First-principles data

Formula; Symmetry; Case; Functional; Remark; Result; experiment
Ag2CdGeS4; Pna21; -; r2SCAN meta-GGA; -; "stiffness matrix element C11 81.3 GPa; stiffness matrix element C12 48.8 GPa; stiffness matrix element C13 47.5 GPa; stiffness matrix element C22 75.2 GPa; stiffness matrix element C23 42.9 GPa; stiffness matrix element C33 96.5 GPa"; -
La4SiO2; Cmcm; (010) surface; r2SCAN meta-GGA; -; WF 2.6 eV; -
BaRh3BAs; Cmcm, #63; -; r2SCAN meta-GGA; -; "Fermi-level DOS projected onto Ba 5d orbitals (per eV per Ba atom) 0.16; Fermi-level DOS projected onto Rh 4d orbitals (per eV per Rh atom) 0.25; Fermi-level DOS projected onto B 2p orbitals (per eV per B atom) 0.11; Fermi-level DOS projected onto As 4s orbitals (per eV per As atom) 0.008; Fermi-level DOS projected onto As 4p orbitals (per eV per As atom) 0.33"; -
PtIn6Ga2O8; Fm-3m, #225; -; r2SCAN meta-GGA; -; "frequency ω of the strongest infrared-active mode 357 cm⁻¹; intensity of the strongest IR band 10838 km/mol; total IR intensity 12979 km/mol; highest polar LO phonon frequency 567 cm⁻¹"; -
VMo2Mn5B2; P4/mbm, #127; -; r2SCAN meta-GGA; -; "average QTAIM atomic volume of V 10.4 Å3; average QTAIM atomic volume of Mo 14.6 Å3; average QTAIM atomic volume of Mn 11.0 Å3; average QTAIM atomic volume of B 9.1 Å3"; -
CdHgTe2; Pmc21; -; HSE06 hybrid DFT; -; cell volume per atom 35 A^3/atom; -
(100) PrHo3S6 surface; P2_1/m, #11; S-terminated, with Ho beneath, from the bulk band edges; r2SCAN meta-GGA; 4f levels left out; surface electron affinity 4.0 eV; -
LaMg3Sb3; R-3; -; r2SCAN+rVV10; -; "average on-site force constant of La 85 N/m; average on-site force constant of Mg 69 N/m; average on-site force constant of Sb 98 N/m"; -
Zn3BeS4; I-42m; interstitial H, in the growth that favours it most; r2SCAN with HSE06 band edges; -; "ΔE_f(q = +1) with the Fermi energy at the VBM 0.41 eV; ΔE_f(q = 0) with the Fermi energy at the VBM 3.12 eV; ΔE_f(q = -1) with the Fermi energy at the VBM 4.69 eV"; -
WFe3Si2; P4/mmm, #123; under uniaxial strain of +1.5% in the [100] direction; r2SCAN meta-GGA; doubtful; elastic strain energy 3.409 meV per atom; -
Ni3Sn-type ZrNi3; -; neutral Zr monovacancy, Zr-rich regime; r2SCAN meta-GGA; ends as Ni on Zr's site beside a vacancy of Ni; defect formation enthalpy ΔH_f 4.6 eV; -
ilmenite-type NaNbO3; R-3; -; r2SCAN meta-GGA; -; "absolute value of eQV_zz/h at the niobium nucleus 38.7 MHz; highest NQR transition frequency for Nb 6.44 MHz; EFG V_zz (O) -1.01 ×10²¹ V/m²; O-site field-gradient asymmetry parameter 0.99; absolute value of eQV_zz/h at the oxygen nucleus 0.626 MHz; highest NQR transition frequency for O 0.166 MHz"; NaNbO3 (Pmc21): quadrupole coupling = 20.3 MHz (for Nb, for ⁹³Nb, by nuclear magnetic resonance)
MgMn5Ti(PO4)6; P1; -; r2SCAN+U; -; calculated electronic band gap 0.7 eV; -
La2PuS5; Pnma, #62; -; r2SCAN meta-GGA; -; "opposite-spin valence band edge below the VBM 0.44 eV; spin splitting between the conduction band edges 0.93 eV"; -
BaAuZnGa2; I-4m2, #119; -; r2SCAN meta-GGA; metallic, and in good metals electrons carry most of the heat; "B/G ratio 2.96; longitudinal wave velocity 3.29 km s⁻¹; transverse sound velocity 1.59 km s⁻¹; Debye-averaged speed of sound 1.78 km s⁻¹; Θ_D 188 K; minimum lattice thermal conductivity 0.45 W m⁻¹ K⁻¹"; -
Cu5Au4; I4/mmm, #139; -; r2SCAN meta-GGA; -; "Fermi-level DOS projected onto Cu 3d orbitals (per eV per Cu atom) 0.094; Fermi-level DOS projected onto Au 5d orbitals (per eV per Au atom) 0.082"; -